Calculated properties

MgScInTe₃ (Cmcm) by r2SCAN+rVV10 (remark: has imaginary modes; without LO-TO splitting) -> highest phonon wavenumber at q = 0 (without LO–TO splitting) 301 cm-1
Hf₂N₂S (P6₃/mmc) by DFT-r2SCAN (remark: without LO-TO splitting) -> highest phonon wavenumber at q = 0 (without LO–TO splitting) 644 cm-1
TlPbGaF₆ (P3) by DFT-HSE06 (remark: doubtful: it relaxed to a cell whose proportions differ from the given one's by over 8%; without LO-TO splitting) -> highest phonon wavenumber at q = 0 (without LO–TO splitting) 513 cm-1
Ca₄Se₃S (P4/mmm) by r2SCAN+rVV10 (remark: without LO-TO splitting) -> highest phonon wavenumber at q = 0 (without LO–TO splitting) 269 cm-1
Zn2STe (P-4m2) by DFT-HSE06 (remark: without LO-TO splitting) -> highest phonon wavenumber at q = 0 (without LO–TO splitting) 260 cm-1
CsKS₂ (Imm2) by DFT-PBEsol (remark: without LO-TO splitting) -> highest phonon wavenumber at q = 0 (without LO–TO splitting) 481 cm-1
Sr₆Co₃FeO₁₂ (C2) by r2SCAN+U (remark: without LO-TO splitting) -> highest phonon wavenumber at q = 0 (without LO–TO splitting) 610 cm-1
MnPt4Ni5 (P4/m) by SevenNet-0 (machine-learned potential) (remark: without LO-TO splitting) -> highest phonon wavenumber at q = 0 (without LO–TO splitting) 243 cm-1
SnGe₄ (R3m), uniaxial strain ε = +0.8% along [0001] by PET-OMat-S (machine-learned potential) (remark: without LO-TO splitting) -> highest phonon wavenumber at q = 0 (without LO–TO splitting) 262 cm-1
413 MAX phase AlTi₄N₃ by DFT-r2SCAN (remark: without LO-TO splitting) -> highest phonon wavenumber at q = 0 (without LO–TO splitting) 612 cm-1; vs measured: highest zone-centre phonon = 592 cm⁻¹ (300 K, Raman scattering)
wolframite-type GaTaO4 (P2/c) by DFT-r2SCAN (remark: without LO-TO splitting) -> highest phonon wavenumber at q = 0 (without LO–TO splitting) 841 cm-1
PbSnSSe (R3m), pressure: 1 GPa by DFT-PBEsol (remark: without LO-TO splitting) -> highest phonon wavenumber at q = 0 (without LO–TO splitting) 229 cm-1
In₃AlP₂As₂ (P3m1), uniaxial strain ε = -4.5% along [11̄00] by DFT-PBEsol (remark: without LO-TO splitting) -> highest phonon wavenumber at q = 0 (without LO–TO splitting) 384 cm-1
Zr4MoAl3 (I4/mmm) by PET-OMat-S (machine-learned potential) (remark: without LO-TO splitting) -> highest phonon wavenumber at q = 0 (without LO–TO splitting) 317 cm-1
Mg3PdGa2Al3 (P-62m) by DFT-PBEsol (remark: without LO-TO splitting) -> highest phonon wavenumber at q = 0 (without LO–TO splitting) 301 cm-1
In2Ga3NAs4 (R3m), +2% biaxial strain in the (0001) plane by PET-OMat-S (machine-learned potential) (remark: without LO-TO splitting) -> highest phonon wavenumber at q = 0 (without LO–TO splitting) 542 cm-1
Hf₂PtS₆ (P3̄m1) by r2SCAN+D3(BJ) (remark: without LO-TO splitting) -> highest phonon wavenumber at q = 0 (without LO–TO splitting) 341 cm-1
CsNa₂Bi (Pmmn), pressure: 1.5 GPa by DFT-PBEsol (remark: doubtful: the result may have an error that comes from the set-up or the analysis; without LO-TO splitting) -> highest phonon wavenumber at q = 0 (without LO–TO splitting) 165 cm-1
K₂NaNbO₈ (I4̄2m) by DFT-r2SCAN (remark: without LO-TO splitting) -> highest phonon wavenumber at q = 0 (without LO–TO splitting) 900 cm-1
Nd₃Si₂S₈I (C2/c) by DFT-r2SCAN (remark: without LO-TO splitting) -> highest phonon wavenumber at q = 0 (without LO–TO splitting) 572 cm-1
VWCr₂ (Fm3̄m) by PET-OMAD-S (machine-learned potential) (remark: without LO-TO splitting) -> highest phonon wavenumber at q = 0 (without LO–TO splitting) 291 cm-1
Hg₂Zn₃S₂Te₃ (R3m), under biaxial strain of -0.5% in the (101̄0) plane by PET-OMat-S (machine-learned potential) (remark: without LO-TO splitting) -> highest phonon wavenumber at q = 0 (without LO–TO splitting) 302 cm-1
Ca2NI (P63/mmc), +1% biaxial strain in the (10-10) plane by DFT-r2SCAN (remark: without LO-TO splitting) -> highest phonon wavenumber at q = 0 (without LO–TO splitting) 465 cm-1
A15 trichromium silicide, under biaxial strain of -3.6% in the (110) plane, other dimensions fixed by DFT-PBEsol (remark: without LO-TO splitting) -> highest phonon wavenumber at q = 0 (without LO–TO splitting) 498 cm-1
ZnTa2O6 (Imm2) by DFT-PBEsol (remark: without LO-TO splitting) -> highest phonon wavenumber at q = 0 (without LO–TO splitting) 920 cm-1
CdGaSbSe (R3m) by PET-OMAD-S (machine-learned potential) (remark: without LO-TO splitting) -> highest phonon wavenumber at q = 0 (without LO–TO splitting) 221 cm-1
RbYIn₂F₆ (R3) by DFT-HSE06 (remark: doubtful; without LO-TO splitting) -> highest phonon wavenumber at q = 0 (without LO–TO splitting) 452 cm-1
BaZnAlF₇ (P2₁/c) by DFT-r2SCAN (remark: without LO-TO splitting) -> highest phonon wavenumber at q = 0 (without LO–TO splitting) 649 cm-1
Ga4Al3As7 (C2), C2 order with 62% unlike pairs by GFN1-xTB (tight binding) (remark: without LO-TO splitting) -> highest phonon wavenumber at q = 0 (without LO–TO splitting) 333 cm-1
Fr₂NaTlF₆ (Fm3̄m) by DFT-r2SCAN (remark: without LO-TO splitting) -> highest phonon wavenumber at q = 0 (without LO–TO splitting) 440 cm-1
GdBi₂O₄Cl (P4/mmm) by DFT-r2SCAN (remark: without LO-TO splitting) -> highest phonon wavenumber at q = 0 (without LO–TO splitting) 540 cm-1
Ba₃Te₂S (Immm) by r2SCAN+rVV10 (remark: without LO-TO splitting) -> highest phonon wavenumber at q = 0 (without LO–TO splitting) 172 cm-1